Within r2SCAN+U, VOF₂ (P1, no. 1) is found to have a mean atoms-in-molecules (AIM) basin volume for V of 7.1 Å^3, a mean atoms-in-molecules (AIM) basin volume for O of 15.0 Å^3 and a mean atoms-in-molecules (AIM) basin volume for F of 13.8 Å^3.
Within r²SCAN, W₂CuLi₂O₈ (P1̄, no. 2) (for T = 300 K) is found to have a cubic force at classical thermal amplitudes (% of harmonic) of 15, a four-phonon share of heat-carrying phonon scattering in per cent of 12 and a percentage of lattice thermal conductivity from wave-like tunnelling of 8.
A vacant Ga site in defect chalcopyrite Ga₂ZnTe₄ (Wyckoff site 2b, x = 0, y = 0, z = 0.5) was studied in r2SCAN+rVV10 with HSE06 band edges, where its photoluminescence linewidth at 300 K for recombination of a conduction-band electron with the defect in charge state -2 equals 0.23 eV.
Ba2SrMg9 (R-3m) was studied in r²SCAN, where its modulus of the strontium nuclear quadrupole coupling e²Qq/h equals 12.5 MHz and its maximum strontium nuclear quadrupole resonance (NQR) frequency equals 2.09 MHz.
Within r²SCAN, V2PtN (P63/mmc) is found to have a shortest V–N bond length of 1.98 angstrom and a shortest V–Pt bond length of 2.72 angstrom.
Within r2SCAN+rVV10, Hg4MnTe5 (I-4) is found to have an energy above hull (E_hull) of 9 meV/atom, a cohesive energy of 2.13 eV atom⁻¹, a density of 7.33 g/cm^3 and a ΔH_f (incl. SOC) of -0.245 eV atom⁻¹.
Experiment gives FeLaGe3 (I4mm) a volume of 19.01 Å³/atom (295 K, diffraction). FeLaGe₃ (I4mm, no. 107) was studied in r²SCAN, where its ZPE-induced relative change in equilibrium volume equals 0.46 % of volume, its mean atomic volume V_at (T = 300 K) equals 19.49 A^3/atom, its ρ(300 K) equals 7.03 g/cm^3, its bulk modulus K_0 in the static approximation equals 83 GPa, its bulk modulus at 0 K equals 81 GPa and its bulk modulus at 300 K equals 78 GPa.
Within GGA-PBEsol, Sr2CdSi (Amm2) is found to have a ν_VRH of 0.255, a longitudinal wave velocity of the polycrystalline aggregate of 3.789 km s⁻¹, an isotropic aggregate V_S of 2.174 km s⁻¹ and a Debye temperature from elastic constants of 229.7 K.